First-principles data

Cs2Hg3S4 in Ibam, No. 72, at the r2SCAN+rVV10 geometry by G0W0@r2SCAN, plus r2SCAN's shift by spin-orbit coupling → calculated energy band gap 3.28 eV; vs measured: band gap = 2.8 eV
Bi4GeTe7 in P-3m1, No. 164 by HSE (remark: without spin-orbit coupling) → calculated energy band gap 0.95 eV; vs measured: band gap = 0.21 eV (electrical resistivity)
FrNiCl3 in P6_3/mmc, No. 194 by r2SCAN+U+rVV10 → calculated energy band gap 3.42 eV
wurtzite indium monoarsenide, +1.6% (10-10) biaxial strain, out-of-plane dimension fixed by TPSS → calculated energy band gap 0.00 eV; vs measured: InAs (wurtzite, P63mc): band gap = 0.44 eV (nanostructure, 300 K, polarized photocurrent spectroscopy)
Pd2Si in P-62m by HSE → calculated energy band gap 0.00 eV; vs measured: band gap = 0 eV (a metal, no gap)
CaB3O3(OH)5·H2O in P-1 by HSE → calculated energy band gap 7.58 eV
Li3SbS4 (lithium tetrathioantimonate) in P-43m, No. 215, (001) plane strained biaxially by +1% by HISS → calculated energy band gap 2.74 eV
InGaZnO4 (indium gallium zinc oxide) in R3m, No. 160, (0001) plane strained biaxially by -2% by r2SCAN0 → calculated energy band gap 4.04 eV; vs measured: unstrained InGaZnO4 (R-3m): band gap = 3.5 eV (single crystal)
BaLaF5 in P4/mmm, No. 123 by HSE → calculated energy band gap 8.09 eV
Sr2CuTaO6 in Fm-3m, No. 225 by HSE → calculated energy band gap 2.47 eV
Sc2TiZnN in P4/mmm, -4.5% uniaxial strain along [001] by N12-SX → calculated energy band gap 0.00 eV
CrC6O6 (hexacarbonylchromium(0)) in Pnma, No. 62 by HSE → calculated energy band gap 5.00 eV
Ca2HfZrSbP3 in Pm, No. 6, at 4 gigapascals by r²SCAN → calculated energy band gap 0.00 eV
HgCd3S3Te in P3m1, No. 156 by HSE → calculated energy band gap 0.26 eV
Ga2AlB2N5 in R3m, No. 160, at 3 gigapascals by HSE → calculated energy band gap 4.02 eV
Bi2O2Se in I4/mmm, -0.75% uniaxial strain along [100] by HSE → calculated energy band gap 1.12 eV
KSeO2F (potassium fluoroselenite) in P2_1/m, No. 11, [100] axis strained uniaxially by +1.6% by MN15 → calculated energy band gap 7.19 eV
HfWO4 in P4/nmm, No. 129 by LDA → calculated energy band gap 0.00 eV
Tl2MnSnF6 in R-3, No. 148 by HSE → calculated energy band gap 3.18 eV
Sr2CeO4 in Pbam, (010) surface, 5.1 Å film by HISS+SOC → calculated energy band gap 4.49 eV
HgSnSe in Cmme, No. 67, at 4.5 gigapascals by HSE → calculated energy band gap 0.00 eV
Zr2Ir2SbAs in Pm, No. 6 by HSE → calculated energy band gap 1.45 eV
Cd2UO5 in C2/c, No. 15 by DD-RSH-CAM with spin-orbit coupling → calculated energy band gap 5.19 eV
Hf2Se4I3Br in P1, No. 1 by vdW-DF-cx → calculated energy band gap 1.26 eV